Simulation summary

hexagonal zinc nitride (P6₃/mmc) was studied in HSE06, where its computed lowest direct bandgap equals 0.51 eV and its mass density equals 6.34 g cm⁻³. Experimentally, Zn3N2 (cubic anti-bixbyite, Ia-3) has an optical gap of 1.35 eV (film, optical transmittance and reflectance). Experimentally, Zn3N2 (cubic, Ia-3) has a density of 6.22 g/cm³ (298 K).
Within r2SCAN, orthorhombic barium hafnium selenide (Ba₂HfSe₄) (Cmce) (ISPIN = 1) is found to have a computed lowest direct bandgap of 1.04 eV.
Within HSE06, tetragonal sodium cadmium gallium sulfide (NaCd₂GaS₄) (I-42m) is found to have a computed lowest direct bandgap of 2.77 eV and a computed Eg^SOC of 2.77 eV.
tetragonal TmBi₂O₄Br (P4/mmm) was studied in GW (G0W0 from r2SCAN) (remark: 4f levels left out), where its computed lowest direct bandgap equals 3.18 eV, its quasi-particle pole strength at the valence band top equals 0.78, its quasiparticle weight at the conduction band minimum equals 0.83, its computed Eg^SOC equals 2.63 eV and its computed min. direct gap (incl. SOC) equals 3.01 eV.
Within HSE06, triclinic Y₆AgGe₂S₁₄ (P1) is found to have a computed lowest direct bandgap of 0.84 eV.
double perovskite Ca2FeWO6 (P21/c) was studied in r2SCAN+U, where its computed lowest direct bandgap equals 1.88 eV and its computed Eg^SOC equals 1.72 eV.
Within HSE06, tetragonal cesium potassium gold oxide (CsK₂AuO) (P4/mmm) is found to have a computed lowest direct bandgap of 1.13 eV, a computed Eg^SOC of 0.88 eV and a computed min. direct gap (incl. SOC) of 1.07 eV.
AlSe (R-3m) was studied in HSE06, where its computed lowest direct bandgap equals 2.79 eV and its computed Eg^SOC equals 1.81 eV.
Within r2SCAN+rVV10, cubic bismuth oxide (Bi₁₃O₂₀) (I23) is found to have a computed lowest direct bandgap of 1.29 eV.
FeTiRuO6 (P-31c) was studied in HSE06, where its computed lowest direct bandgap equals 2.36 eV.
monoclinic sodium nickel aluminum chloride (NaNiAl₃Cl₁₂) (P2₁/c) was studied in r2SCAN+U+rVV10, where its computed lowest direct bandgap equals 3.61 eV.
monoclinic cesium samarium erbium selenide (Cs₃SmEr₂Se₆) (C2/m) was studied in r2SCAN+rVV10 (remark: 4f levels left out), where its computed lowest direct bandgap equals 2.51 eV.
Within HSE06, InAlTe2 (I4/mcm) is found to have a computed lowest direct bandgap of 0.26 eV.
Within HSE06, monoclinic sodium ruthenium oxide (Na₂RuO₃) (C2/m) is found to have a computed lowest direct bandgap of 2.21 eV.
hexagonal CsLi(NH₂)₂ (P6₂22) was studied in r2SCAN, where its computed lowest direct bandgap equals 2.91 eV.
Within HSE06, trigonal yttrium indium vanadium chloride (YInVCl₆) (P-31c) is found to have a computed lowest direct bandgap of 3.90 eV.